Calculated properties

FeNi (space group P4/nmm); r2SCAN; average volume per atom: 11.2 A^3/atom; vs expt.: FeNi (P4/mmm): volume = 11.49 Å³/atom (diffraction)
AgZn3GaS5 (space group P1), Zn vacancy, site 1a at 0.01 0.79 0.41; r2SCAN with HSE06 band edges (remark: further charges may be stable); emission FWHM at room temperature for electron capture in charge state -1: 0.30 eV
F6 Hg1 Li2 Mg1 (space group R3); HSE06 (remark: doubtful); directional harmonic mean hole mass ⟨1/m$_h$*⟩⁻¹: 3.488 m0
Cu3Sn4 (space group R-3m); r2SCAN; orbital-resolved DOS at E$_F$ for Cu 3d (eV⁻¹ per Cu atom): 0.098; orbital-resolved DOS at E$_F$ for Sn 5s (eV⁻¹ per Sn atom): 0.094; orbital-resolved DOS at E$_F$ for Sn 5p (eV⁻¹ per Sn atom): 0.36
Au2 Cu4 Ni1 (space group I4/mmm); r2SCAN; Drude plasma energy ħΩ_p: 5.82 eV; r.m.s. Fermi speed: 6.81 ×10⁵ m/s; λ × ρ$_0$: 10.4 ×10⁻¹⁶ Ω m²; lowest Drude plasma frequency: 5.68 eV; Drude plasma energy (maximum over directions): 6.08 eV; ρ$_{0λ}$ along the best axis: 9.89 ×10⁻¹⁶ Ω m²
Cu1 In1 S3 Sr1 (space group P2$_1$/m); r2SCAN shifted to the HSE06 gap; theoretical energy difference ΔE (absorption onset minus band gap): 0.43 eV; direct absorption onset at α = 10 μm⁻¹: 2.92 eV; direct-transition absorption coefficient α(589 nm): 1.1 per μm; ideal solar conversion efficiency of a 0.5 micron thick PV cell without phonon-assisted absorption: 19.0 %
Cs1 K1 Li2 Te4 Zr1 (space group P2), on the lattice of CsKLi2ZrSe4; PBEsol (remark: without LO-TO splitting); top zone-centre optical mode: 439 cm⁻¹
brannerite-type ZnV$_2$O$_6$, Si$_{\mathrm{V}}$; HSE06 (remark: further charges may be stable); (2+/+) double donor level above the valence band: 1.30 eV; (2+/+) double donor level below the conduction band: 2.68 eV; (+/0) donor level above the valence band: 1.37 eV; (+/0) donor level below the conduction band: 2.62 eV; (0/-) acceptor level above the valence band: 1.41 eV; (0/-) acceptor level below the conduction band: 2.57 eV
Ag1 Se2 Te1 (space group Pmn2$_1$); r2SCAN+rVV10; Drude plasma energy ħΩ_p: 2.70 eV; r.m.s. Fermi speed: 5.32 ×10⁵ m/s; λ × ρ$_0$: 38.8 ×10⁻¹⁶ Ω m²; lowest Drude plasma frequency: 0.97 eV; Drude plasma energy (maximum over directions): 4.36 eV; ρ$_{0λ}$ along the best axis: 15.5 ×10⁻¹⁶ Ω m²
LaGaTiO5 (space group C2/c), holes; r2SCAN + spin-orbit coupling; (PF/τ)_max (300 K): 18 ×10¹⁰ W/(m K² s); (PF/τ)_max (600 K): 35 ×10¹⁰ W/(m K² s); (PF/τ)_max (900 K): 40 ×10¹⁰ W/(m K² s)
Mn1 Mo1 O4(22$\bar{1}$) (space group C2/m); r2SCAN+U; surface energy γ: 0.47 J/m^2
ZrO$_2$(100) (polar orthorhombic hafnia structure) with a CuZn(110) overlayer; r2SCAN+rVV10; separation between the metal and substrate slabs: 1.80 Å